At the r2SCAN+SOC level, Ga₂Cu₂SeS₃ [No. 5] shows a valence-band spin splitting Δ_v of 1 meV, a valence-band spin-splitting strength α_v of 0.08 eV Å, a SOC-induced conduction-band spin splitting of 1 meV and a conduction band spin splitting parameter α_c of 0.13 eV Å.
According to DFT (r2SCAN), Os₃ScB₂ [No. 191] has a magnetic moment of 0.00 μB/atom.
At the DFT (r2SCAN) level, Na2B12H12 [P21/c] shows an energy above the convex hull of 0.0 meV per atom, an atomisation energy per atom of 4.38 eV atom⁻¹ and a D_calc of 1.22 g/cm³.
According to DFT (r2SCAN), Mg8CoAg2 [Immm] has a V_zz(Co) of 2.17 ×10²¹ V/m², an EFG asymmetry parameter η at the Co site of 0.58, a Co quadrupolar coupling magnitude of 22.0 MHz, a highest-frequency Co NQR line of 4.56 MHz, a V_zz(Ag) of 2.77 ×10²¹ V/m² and an EFG asymmetry parameter η at the Ag site of 0.08.
According to HSE06+SOC, electrons in Ba2TiSe3S [Immm] has a 600 K Seebeck coefficient when doped to 1e+18 carriers per cubic centimeter of -241 μV/K, a 600 K Seebeck coefficient when doped to 1e+19 carriers per cubic centimeter of -277 μV/K and a 600 K Seebeck coefficient when doped to 1e+20 carriers per cubic centimeter of -99 μV/K.
According to DFT (r2SCAN), Bi₂HoO₄Br [No. 123] has a 2p-projected electron count per O site in the occupied bands of 5.0, an occupied O 2p band center relative to the valence band maximum of -2.46 eV, a 4p-projected electron count per Br site in the occupied bands of 5.6 and an occupied Br 4p band center relative to the valence band maximum of -1.76 eV.
At the hybrid DFT (HSE06) level, Mo₂ScLiO₈ [No. 164] shows a calculated minimum direct band gap of 5.22 eV and a calculated E_g (with SOC) of 5.20 eV.
At the DFT (r2SCAN) level, BaCaAgAu [Amm2] shows a minimum Ag–Au interatomic distance of 2.89 Å, a minimum Ca–Ag interatomic distance of 3.18 Å and a minimum Ba–Au interatomic distance of 3.29 Å.
At the r2SCAN+rVV10 level, Y₄CO [No. 10] shows a formation energy of -1.27 eV atom⁻¹.
According to DFT (r2SCAN), IrTiScO₆ [No. 163] has a band gap pressure coefficient of -2.5 meV/GPa, a calculated volumetric deformation potential of the energy gap of 0.46 eV, a calculated volume deformation potential of the minimum direct band gap of 0.22 eV, a slope of ln(magnetic moment) vs. ln(volume) of 0.42 and a bulk modulus of elasticity of 183 GPa.
According to r2SCAN with HSE06 band edges, substitutional O on the N site (ON) in chalcopyrite-type CuPN₂ (in equilibrium with the host's decomposition products) has a formation energy ΔE_f with the Fermi level at the center of the bandgap of 1.93 eV.
At the DFT (r2SCAN) level, InSc [No. 123] shows a D_calc of 5.96 g/cm³, an energy relative to the most stable decomposition products of -62 meV per atom, an atomisation energy per atom of 3.76 eV atom⁻¹ and a DOS at the Fermi level of 0.54 per eV per atom.
At the DFT (r2SCAN) level, AlPd₄NiP [No. 123] shows an Al quadrupolar coupling magnitude of 2.40 MHz, a highest-frequency Al NQR line of 0.721 MHz, a V_zz(P) of 0.66 ×10²¹ V/m² and an EFG asymmetry parameter η at the P site of 0.00.
According to DFT (r2SCAN), In₃PdIr₂Mg₃ [No. 189] has a small-sphere absorption in water over the 400–700 nm range of 21 μm²/μm³ and a small-sphere absorption in water over the 700–1350 nm range of 3.8 μm²/μm³.
At the DFT (r2SCAN) level, RuY [No. 221] shows a minimum Y–Ru interatomic distance of 2.94 Å.
According to r2SCAN+rVV10, PbIn2S4 [Pnma] has a formation energy of -0.77 eV atom⁻¹.
At the DFT (r2SCAN) level, Ni3Cu [P-6m2] shows a V_zz(Cu) of -0.25 ×10²¹ V/m², an EFG asymmetry parameter η at the Cu site of 0.00, a Cu quadrupolar coupling magnitude of 1.33 MHz and a highest-frequency Cu NQR line of 0.663 MHz.
At the r2SCAN+SOC level, laffittite (HgAgAsS₃) shows an undoped electrical conductivity over relaxation time at 900 K of 0.00083 ×10¹⁸ per Ω m s.
At the r2SCAN50 level, SbAs₃O₄F₄ [No. 1] shows a calculated bandgap energy of 7.50 eV.
According to r2SCAN+rVV10, Na₅H₂₉I₂O₂₄ [No. 2] has a cell volume per atom of 9.4 Å3/atom.
At the DFT (PBEsol) level, the (010) face of Cr₂FeS₄ [No. 12] (6.2 Å slab) (remark: doubtful) shows an E_vac − E_F of 5.17 eV.
At the r2SCAN+SOC level, Sr3Bi2 [R-3] (remark: The undoped crystal's own electrons and holes change the coefficient by 10 μV/K or more up to 10¹⁸ per cm³ at 300 K, up to 10¹⁹ at 600 K and up to 10¹⁹ at 900 K, and the second set's often at heavier doping and lower temperature too. Those values hang on the gap, and on giving electrons and holes the same relaxation time. r2SCAN usually makes a gap too narrow. HSE06 gives these bands a gap of 0.25 eV) shows an undoped electrical conductivity over relaxation time at 300 K of 0.053 ×10¹⁸ per Ω m s, an undoped electrical conductivity over relaxation time at 600 K of 0.63 ×10¹⁸ per Ω m s and an undoped electrical conductivity over relaxation time at 900 K of 1.8 ×10¹⁸ per Ω m s.
According to r2SCAN with HSE06 band edges, a Sc-on-Ag antisite (ScAg) in ScAgSe₂ [No. 164] (growth conditions giving the lowest defect formation energy) (remark: further charges may be stable) has a formation energy in the +2 charge state with the Fermi level at the valence band maximum of -0.11 eV and a formation energy in the +1 charge state with the Fermi level at the valence band maximum of 0.99 eV.
At the hybrid DFT (HSE06) level, ordered Sr₀.₇₅Ca₀.₂₅O [No. 221] shows a calculated minimum direct band gap of 4.86 eV, a calculated E_g (with SOC) of 4.83 eV, a D_calc of 4.66 g/cm³ and an energy relative to the most stable decomposition products of 35 meV per atom.
According to r2SCAN+rVV10, amorphous Ge6Se60Te34 (remark: a learned potential made the glass; this method failed its lab check; its conductivities tend to be low) has a harmonic (Allen-Feldman) thermal conductivity at 600 K of 0.133 W/mK.
According to hybrid DFT (HSE06), C₁₂H₁₀Cl₂HgN₄O₂ [No. 13] has a calculated minimum direct band gap of 3.88 eV, a calculated E_g (with SOC) of 3.88 eV and a calculated minimum vertical band gap in the presence of SOC of 3.88 eV.
According to hybrid DFT (HSE06), NH₄K₅Zn₄Sn₅S₁₇ [No. 119] has a calculated bandgap energy of 2.59 eV.
According to DFT (r2SCAN), CaP₆N₁₂H₄ [No. 64] has a band gap pressure coefficient of 39.4 meV/GPa, a calculated volumetric deformation potential of the energy gap of -4.03 eV, a calculated volume deformation potential of the minimum direct band gap of -4.03 eV and a bulk modulus of elasticity of 102 GPa.
At the hybrid DFT (HSE06) level, rhombohedral BiI₃ shows a calculated minimum direct band gap of 3.13 eV. In experiments on it, the smallest direct gap is 1.96 eV (single crystal, spectroscopic ellipsometry).
At the hybrid DFT (HSE06) level, CuSrLiF₆ [No. 149] shows a calculated bandgap energy of 4.14 eV.
At the hybrid DFT (HSE06) level, substitutional O on the N site (ON) in AlIn₂N₃ [No. 36] (8b site (0.15, 0.18, 0.6)) shows a donor level (+1/0) above E_v of 2.04 eV and a donor level (+1/0) below E_c of 0.02 eV.
At the r2SCAN+U level, HfMnO₄ [No. 13] (600 K) shows an a-axis lattice thermal conductivity of 2.8 W/mK, a lattice thermal conductivity along the b axis of 1.7 W/mK and a LTC along the c-axis of 2.6 W/mK.